First-principles data

Q: What does r²SCAN give for Ca3La3Ge4 (space group Amm2)?
A: The energy above hull is 34 meV/atom, the cohesive energy is 4.19 eV/atom, the states at Fermi level is 0.39 per eV per atom, the unenhanced Sommerfeld coefficient is 9.1 mJ/(mol K²) and the density is 4.93 g/cm³.

Q: What does r²SCAN give for NbRuRhSn (space group I-4m2)?
A: The energy above hull is 41 meV/atom, the cohesive energy is 5.77 eV/atom, the states at Fermi level is 0.36 per eV per atom, the unenhanced Sommerfeld coefficient is 3.40 mJ/(mol K²), the density is 10.73 g/cm³ and the formation energy with spin-orbit coupling is -0.412 eV/atom.

Task: estimate the r²SCAN result for Nb5B2S2 (space group Cmce).
Answer: energy above hull 98 meV/atom, cohesive energy 6.42 eV/atom, states at Fermi level 0.49 per eV per atom, unenhanced Sommerfeld coefficient 10.44 mJ/(mol K²) and density 7.28 g/cm³

Q: What does r²SCAN give for hexagonal Al5Ba4CaSn (space group P-6m2, No. 187)?
A: The energy above hull is 12 meV/atom, the cohesive energy is 3.30 eV/atom, the states at Fermi level is 0.22 per eV per atom, the unenhanced Sommerfeld coefficient is 5.7 mJ/(mol K²), the density is 4.14 g/cm³ and the formation energy with spin-orbit coupling is -0.438 eV/atom.

Task: estimate the r²SCAN+rVV10 result for tetragonal CaSbTe2 (space group P4/mmm, No. 123).
Answer: energy above hull 105 meV/atom, cohesive energy 3.42 eV/atom, states at Fermi level 0.34 per eV per atom, unenhanced Sommerfeld coefficient 3.20 mJ/(mol K²), density 5.47 g/cm³ and formation energy with spin-orbit coupling -0.907 eV/atom

Task: estimate the r²SCAN result for tetragonal ordered Hf0.5Zr0.5Au2 (space group P4/mmm, No. 123).
Answer: energy above hull 0.0 meV/atom, cohesive energy 4.91 eV/atom, states at Fermi level 0.39 per eV per atom, unenhanced Sommerfeld coefficient 2.73 mJ/(mol K²), density 15.77 g/cm³ and formation energy with spin-orbit coupling -0.650 eV/atom

Task: estimate the r²SCAN result for monoclinic NPdSr2Zn (space group P2_1/m, No. 11).
Answer: energy above hull 72 meV/atom, cohesive energy 3.39 eV/atom, states at Fermi level 0.42 per eV per atom, unenhanced Sommerfeld coefficient 5.00 mJ/(mol K²) and density 5.33 g/cm³

Q: What does r²SCAN give for monoclinic Au2Eu2Sn5 (space group P2_1/m, No. 11)?
A: The energy above hull is 22 meV/atom, the cohesive energy is 3.59 eV/atom, the states at Fermi level is 0.45 per eV per atom, the unenhanced Sommerfeld coefficient is 9.54 mJ/(mol K²), the density is 9.38 g/cm³ and the formation energy with spin-orbit coupling is -0.546 eV/atom.

Task: estimate the r²SCAN result for Au5ZnAl2 (space group C2/c).
Answer: energy above hull 91 meV/atom, cohesive energy 3.43 eV/atom, states at Fermi level 0.30 per eV per atom, unenhanced Sommerfeld coefficient 5.68 mJ/(mol K²), density 12.99 g/cm³ and formation energy with spin-orbit coupling -0.226 eV/atom

Q: What does r²SCAN give for orthorhombic Ca3Ni6Sn5 (space group Immm, No. 71)?
A: The energy above hull is 9 meV/atom, the cohesive energy is 4.01 eV/atom, the states at Fermi level is 0.60 per eV per atom, the unenhanced Sommerfeld coefficient is 19.9 mJ/(mol K²), the density is 6.77 g/cm³ and the formation energy with spin-orbit coupling is -0.404 eV/atom.

Task: estimate the r²SCAN result for monoclinic Pd2Zn13 (space group C2/m, No. 12).
Answer: energy above hull 67 meV/atom, cohesive energy 1.98 eV/atom, states at Fermi level 0.21 per eV per atom, unenhanced Sommerfeld coefficient 7.3 mJ/(mol K²) and density 8.23 g/cm³

Task: estimate the r²SCAN result for orthorhombic Rh5Sb (space group Cmmm, No. 65).
Answer: energy above hull 56 meV/atom, cohesive energy 5.09 eV/atom, states at Fermi level 1.07 per eV per atom, unenhanced Sommerfeld coefficient 15.06 mJ/(mol K²), density 12.03 g/cm³ and formation energy with spin-orbit coupling -0.127 eV/atom

Q: What does r²SCAN give for orthorhombic C3Sc3Si (space group Cmcm, No. 63)?
A: The energy above hull is 11 meV/atom, the cohesive energy is 6.27 eV/atom, the states at Fermi level is 0.25 per eV per atom, the unenhanced Sommerfeld coefficient is 4.13 mJ/(mol K²) and the density is 3.56 g/cm³.

Task: estimate the r²SCAN result for MnPt6Ga (space group P4/mmm).
Answer: energy above hull 19 meV/atom, cohesive energy 5.50 eV/atom, states at Fermi level 0.80 per eV per atom, unenhanced Sommerfeld coefficient 15.12 mJ/(mol K²), density 17.98 g/cm³ and formation energy with spin-orbit coupling -0.452 eV/atom

Task: estimate the r²SCAN result for monoclinic Ga2IrLa (space group P2_1/m, No. 11).
Answer: energy above hull 44 meV/atom, cohesive energy 4.97 eV/atom, states at Fermi level 0.59 per eV per atom, unenhanced Sommerfeld coefficient 5.56 mJ/(mol K²), density 9.63 g/cm³ and formation energy with spin-orbit coupling -0.785 eV/atom

Task: estimate the r²SCAN result for orthorhombic BaNi5Si2 (space group Immm, No. 71).
Answer: energy above hull 136 meV/atom, cohesive energy 4.65 eV/atom, states at Fermi level 0.58 per eV per atom, unenhanced Sommerfeld coefficient 10.88 mJ/(mol K²) and density 6.75 g/cm³

Task: estimate the r²SCAN result for hexagonal CoIn3La8 (space group P6_3mc, No. 186).
Answer: energy above hull 0.0 meV/atom, cohesive energy 4.02 eV/atom, states at Fermi level 0.34 per eV per atom, unenhanced Sommerfeld coefficient 9.5 mJ/(mol K²) and density 6.69 g/cm³

Task: estimate the r²SCAN+rVV10 result for K3CeCu2Cl9 (space group C2/m).
Answer: energy above hull 66 meV/atom, cohesive energy 3.68 eV/atom, states at Fermi level 0.45 per eV per atom, unenhanced Sommerfeld coefficient 15.9 mJ/(mol K²) and density 2.99 g/cm³

Task: estimate the r²SCAN result for LaPt4P6 (space group C2/c).
Answer: energy above hull 44 meV/atom, cohesive energy 5.22 eV/atom, states at Fermi level 0.32 per eV per atom, unenhanced Sommerfeld coefficient 8.4 mJ/(mol K²), density 9.55 g/cm³ and formation energy with spin-orbit coupling -0.937 eV/atom

Q: What does r²SCAN give for orthorhombic GaOPtSc4 (space group Cmcm, No. 63)?
A: The energy above hull is 91 meV/atom, the cohesive energy is 5.43 eV/atom, the states at Fermi level is 0.59 per eV per atom, the unenhanced Sommerfeld coefficient is 9.73 mJ/(mol K²), the density is 6.04 g/cm³ and the formation energy with spin-orbit coupling is -1.506 eV/atom.

Task: estimate the r²SCAN result for tetragonal Al3CdLi4 (space group P-4m2, No. 115).
Answer: energy above hull 0.0 meV/atom, cohesive energy 2.50 eV/atom, states at Fermi level 0.18 per eV per atom, unenhanced Sommerfeld coefficient 3.44 mJ/(mol K²) and density 2.81 g/cm³

Task: estimate the r²SCAN result for monoclinic RuTa5 (space group C2/m, No. 12).
Answer: energy above hull 0.0 meV/atom, cohesive energy 7.91 eV/atom, states at Fermi level 0.66 per eV per atom, unenhanced Sommerfeld coefficient 9.30 mJ/(mol K²), density 16.24 g/cm³ and formation energy with spin-orbit coupling -0.235 eV/atom

Task: estimate the r²SCAN result for tetragonal CaCo2Ga2 (space group P4/nmm, No. 129).
Answer: energy above hull 215 meV/atom, cohesive energy 3.59 eV/atom, states at Fermi level 0.52 per eV per atom, unenhanced Sommerfeld coefficient 6.15 mJ/(mol K²) and density 5.96 g/cm³

Q: What does r²SCAN+rVV10 give for orthorhombic CrCs2LiS4 (space group Fddd, No. 70)?
A: The energy above hull is 66 meV/atom, the cohesive energy is 3.58 eV/atom, the states at Fermi level is 0.49 per eV per atom, the unenhanced Sommerfeld coefficient is 9.12 mJ/(mol K²) and the density is 3.24 g/cm³.

Task: estimate the r²SCAN result for tetragonal Ag4Cu3F10 (space group I4/mmm, No. 139).
Answer: energy above hull 49 meV/atom, cohesive energy 3.36 eV/atom, states at Fermi level 0.15 per eV per atom, unenhanced Sommerfeld coefficient 5.9 mJ/(mol K²) and density 6.21 g/cm³

Task: estimate the r²SCAN result for hexagonal Ir2La3Mg3Pt (space group P-62m, No. 189).
Answer: energy above hull 0.0 meV/atom, cohesive energy 4.86 eV/atom, states at Fermi level 0.48 per eV per atom, unenhanced Sommerfeld coefficient 10.26 mJ/(mol K²), density 8.68 g/cm³ and formation energy with spin-orbit coupling -0.742 eV/atom

Q: What does r²SCAN give for tetragonal Ca2Ir4Si3Ta (space group P-4m2, No. 115)?
A: The energy above hull is 17 meV/atom, the cohesive energy is 6.36 eV/atom, the states at Fermi level is 0.61 per eV per atom, the unenhanced Sommerfeld coefficient is 14.3 mJ/(mol K²), the density is 10.57 g/cm³ and the formation energy with spin-orbit coupling is -0.893 eV/atom.

Q: What does r²SCAN give for hexagonal Co7Th2 (space group P6_3/mmc, No. 194)?
A: The energy above hull is 53 meV/atom, the cohesive energy is 5.03 eV/atom, the states at Fermi level is 0.98 per eV per atom, the unenhanced Sommerfeld coefficient is 20.79 mJ/(mol K²), the density is 10.98 g/cm³ and the formation energy with spin-orbit coupling is -0.051 eV/atom.

Task: estimate the r²SCAN+rVV10 result for BaIn3Bi2 (space group C2/m).
Answer: energy above hull 91 meV/atom, cohesive energy 2.90 eV/atom, states at Fermi level 0.49 per eV per atom, unenhanced Sommerfeld coefficient 6.84 mJ/(mol K²), density 7.71 g/cm³ and formation energy with spin-orbit coupling -0.365 eV/atom

Q: What does r²SCAN+rVV10 give for 1T-CoTe2?
A: The energy above hull is 21 meV/atom, the cohesive energy is 3.50 eV/atom, the states at Fermi level is 0.45 per eV per atom, the unenhanced Sommerfeld coefficient is 3.15 mJ/(mol K²), the density is 7.74 g/cm³ and the formation energy with spin-orbit coupling is -0.170 eV/atom.
In experiments on CoTe2 (Pnnm), the Sommerfeld coefficient is 12.45 mJ/(mol K²) (below 7 K, from the heat capacity, on a single crystal) and the formation enthalpy is -19.5 kcal/mol (measured at 603-723 K, corrected to 298 K with estimated heat capacity change, emf cell). In experiments on CoTe2 (marcasite, Pnnm), the cohesive energy is 3.1 eV per atom (atomization enthalpy at 298 K, emf cell) and the density is 8 g/cm³ (from X-ray cell).

Q: What does r²SCAN give for BaZnGe (space group P63/mmc)?
A: The energy above hull is 0.0 meV/atom, the cohesive energy is 3.06 eV/atom, the states at Fermi level is 0.17 per eV per atom, the unenhanced Sommerfeld coefficient is 1.20 mJ/(mol K²) and the density is 5.52 g/cm³.

Q: What does r²SCAN give for orthorhombic Ag9Ca11Pd4 (space group Cmmm, No. 65)?
A: The energy above hull is 29 meV/atom, the cohesive energy is 3.12 eV/atom, the states at Fermi level is 0.39 per eV per atom, the unenhanced Sommerfeld coefficient is 22.3 mJ/(mol K²) and the density is 5.34 g/cm³.